Within harmonic phonons (r2SCAN+U, with PBEsol+U's Born charges), trirutile-type Li2MoF6 is found to have a lowest optical phonon at Γ (negative if imaginary) by r2SCAN+U of -872 cm⁻¹, a highest phonon at Γ without the LO shift by r2SCAN+U of 640 cm⁻¹, a lowest phonon among the waves that double the cell (negative if imaginary) by r2SCAN+U of -867 cm⁻¹, a most imaginary phonon (negative, or 0 if there is none) by r2SCAN+U of -872 cm⁻¹ and a top of the phonon spectrum by r2SCAN+U of 652 cm⁻¹. Within harmonic phonons (r2SCAN+U, with PBEsol+U's Born charges), layered Li2MnO3 (C2/m, no. 12) is found to have a lowest optical phonon at Γ (negative if imaginary) by r2SCAN+U of 207 cm⁻¹, a highest phonon at Γ without the LO shift by r2SCAN+U of 647 cm⁻¹, a lowest phonon among the waves that double the cell (negative if imaginary) by r2SCAN+U of 97 cm⁻¹, a most imaginary phonon (negative, or 0 if there is none) by r2SCAN+U of 0 cm⁻¹, a top of the phonon spectrum by r2SCAN+U of 718 cm⁻¹ and a mean phonon frequency by r2SCAN+U of 418 cm⁻¹. When it is measured, the highest zone-centre phonon is 603 cm⁻¹ (monoclinic layered, powder, 300 K, micro-Raman). rutile (TiO2) was studied in r2SCAN+U, harmonic, where its lowest optical phonon at Γ (negative if imaginary) by r2SCAN+U equals 109 cm⁻¹, its highest phonon at Γ without the LO shift by r2SCAN+U equals 811 cm⁻¹, its lowest phonon among the waves that double the cell (negative if imaginary) by r2SCAN+U equals 76 cm⁻¹, its most imaginary phonon (negative, or 0 if there is none) by r2SCAN+U equals 0 cm⁻¹, its top of the phonon spectrum by r2SCAN+U equals 821 cm⁻¹ and its mean phonon frequency by r2SCAN+U equals 381 cm⁻¹. As measured, it has a highest zone-centre phonon of 826 cm⁻¹ (rutile, Raman-active B2g mode).